When CdIrGd4 (F-43m) is calculated with r²SCAN, the mean Gd Bader volume is 24.0 Å3, the mean Ir Bader volume is 33.4 Å3 and the mean Cd Bader volume is 32.5 Å3.
We ran r²SCAN on Cu3NaK4F12 (Im-3m) and found that its absolute value of the nuclear quadrupole coupling constant of sodium is 1.38 MHz, its highest Na NQR frequency is 0.691 MHz, its electric field gradient Vzz at Cu is -14.4 ×10²¹ V/m², its asymmetry parameter of the electric field gradient at Cu is 0.70, its absolute value of the nuclear quadrupole coupling constant of copper is 76.5 MHz and its highest Cu NQR frequency is 41.3 MHz.
We ran r²SCAN+rVV10 with HSE06 band edges on Cl(S) in InSbS (C2/m) (remark: further charges may be stable) and found that its ε(+/-) − Ev is 1.01 eV and its Ec − ε(+/-) is 0.40 eV.
When PuSrH2Cl8 (C2/m) is calculated with r²SCAN+rVV10, the energy above hull (E_hull) is 55 meV per atom, the cohesive energy of the solid is 3.52 eV per atom, the mass density is 3.17 g/cm^3 and the formation enthalpy with spin-orbit coupling is -1.795 eV per atom.
When Ir3Rh3Pt2Al8 (Fmm2) (Fmm2 order with 43% unlike pairs) is calculated with PBEsol, the enthalpy of formation is -1.0 eV per atom.
We ran rev-vdW-DF2 on Tl-2212 (Cu2CaBa2Tl2O8) and found that its total magnetic moment per atom is 0.0 μB/atom.
When InGaO3(0001) covered by hexagonal BN(0001) is calculated with r²SCAN+rVV10 with HSE06 band edges, the VBO (BN relative to InGaO3) is 2.74 eV and the CBO (BN relative to InGaO3) is 4.96 eV.
When NaTlZnF6 (P-31c) is calculated with r²SCAN, the in-plane (ab) electron effective mass is 0.69 m0 and the conduction-band effective mass along c is 0.83 m0.
When PtIrHfSc (F-43m) is calculated with r²SCAN, the unscreened Drude ħω_p is 6.37 eV, the position of the lowest plasmon resonance is 12.90 eV, the localized surface plasmon resonance quality factor −ε1/ε2 at 633 nm is 1.3, the total solar absorptance of an opaque surface is 36 %, the light transmittance τv of a 10 nm layer is 61 % and the mean ε2 over 800–2500 nm (interband only, no Drude term) is 22.
We ran SCAN on orthorhombic RhGe and found that its enthalpy of formation is -0.7 eV per atom. When RhGe (Pnma) is measured, the formation enthalpy is -113.8 kJ/mol, or -0.5897 eV/atom (direct synthesis calorimetry).
When the (100) facet of Cs4B9S9 (P-1) (terminated by Cs3S over S, from the bulk band edges) is calculated with r²SCAN, the E_vac − E_CBM is 1.1 eV.
We ran r²SCAN on Mn6SmGe6 (P6/mmm) and found that its modulus of rigidity (G) is 92 GPa and its tensile modulus is 223 GPa.